DFT results

trigonal CN2TaV2 (P3m1) by DFT (PBEsol) => volume 9.4 Å³ per atom
tetragonal AgLi (I41/amd) by r2SCAN meta-GGA => volume 16.0 Å³ per atom [measured: AgLi (Pm-3m): volume 15.90 Å³/atom (diffraction)]
orthorhombic Ge2P2S (Cmc21) by r2SCAN meta-GGA => volume 21.9 Å³ per atom
rhombohedral BHO2 (R3) by DFT (PBEsol) => volume 7.2 Å³ per atom [measured: BHO2 (P21/c): volume 8.79 Å³/atom (183 K, diffraction)]